Computed values

compound; symmetry; system; experiment; theory; remark; result
monoclinic Cu₂SiTe₃; Cc; -; -; r2SCAN+rVV10; -; specific heat c_v at 298 K 0.262 J g⁻¹ K⁻¹
NaUO(PO4); C2/c; -; -; r2SCAN+U; -; "mean net atomic charge of Na from Bader analysis 0.91 e; mean net atomic charge of U from Bader analysis 2.67 e; mean net atomic charge of P from Bader analysis 3.87 e; mean net atomic charge of O from Bader analysis -1.49 e"
tetragonal CsFe₂As₂; I4/mmm; -; -; r²SCAN; -; largest spin magnetic moment in an atom-centered sphere 2.97 μ_B
tetragonal Ag₂BeSnSe₄; I4̄; vacant silver site (Va_Ag), crystallographic site 2a located at 0, 0, 0; -; DD-RSH-CAM; -; "(0/-) defect level above the top of the valence band 0.06 eV; (0/-) defect level below the bottom of the conduction band 1.71 eV"
triclinic EuBO₃; -; -; -; r²SCAN; -; "average volume of europium atoms by Bader partitioning 14.8 Å3; average volume of boron atoms by Bader partitioning 1.5 Å3; average volume of oxygen atoms by Bader partitioning 14.3 Å3"
Ga4Sb3As; I-42m; -; -; HSE06 + spin-orbit coupling; -; "undoped electrical conductivity over relaxation time along the a axis at 600 K 0.0030 ×10¹⁸ per Ω m s; undoped electrical conductivity over relaxation time along the a axis at 900 K 0.066 ×10¹⁸ per Ω m s; undoped electrical conductivity over relaxation time along the c axis at 600 K 0.0029 ×10¹⁸ per Ω m s; undoped electrical conductivity over relaxation time along the c axis at 900 K 0.060 ×10¹⁸ per Ω m s"
cubic Ba₄CrSn₃O₁₂; Im3̄m; -; -; HSE; -; max abs(m) in Cr atomic spheres 1.76 μ_B
rhombohedral Nb₂Ru₃Ge₂; R3m; -; -; HSE06 + spin-orbit coupling; -; "intrinsic S at T = 600 K (DOS scattering model) -493 μV K⁻¹; intrinsic S at T = 900 K (DOS scattering model) -350 μV K⁻¹"
cubic Ti(CO₃)₂; Pa3̄; -; -; r²SCAN; -; "shear elastic modulus 15 GPa; Young's modulus E 41 GPa"
Eu2ZnGe2OS6; P-421m; -; band gap 2.35 eV (powder, diffuse reflectance); PBE+D3; -; calculated bandgap energy 0.00 eV
ZnSnAs₂(110) covered by CdGeAs₂(110); -; -; -; HSE; not checked against measurements; "valence-band edge of the film above that of the substrate -0.04 eV; conduction-band edge of the film above that of the substrate -0.24 eV"
orthorhombic Ra₃SrTe₄; Cmmm; -; -; r2SCAN+rVV10; -; "EFG V_zz (Sr) 0.47 ×10²¹ V/m²; strontium electric field gradient (EFG) asymmetry parameter 0.24; magnitude of e²qQ/h at the Sr site 3.46 MHz; maximum strontium nuclear quadrupole resonance (NQR) frequency 0.574 MHz"
TlSn2SbO8; Cmmm; -; -; r²SCAN; -; V/N 12.5 Å³/atom
monolayer antimonene supported on HfTe₂; -; -; -; r2SCAN+rVV10; -; "rigid work of separation 0.236 J m-2; vertical distance between the monolayer and the surface 3.554 Å; work function Φ of the contact 4.876 eV; vacuum level with the sheet relative to that without it -0.031 eV"
orthorhombic Ba(OH)I (100) surface; Pnma; outermost layer H, subsurface Ba, from the bulk band edges; -; HSE; -; CBM depth below vacuum 0.29 eV
cubic CrNb; Pm3̄m; -; -; mBEEF; -; "density of states within about 0.2 eV of the Fermi energy 0.802 states/eV per atom; mean Fermi speed 5.843 10⁵ m/s"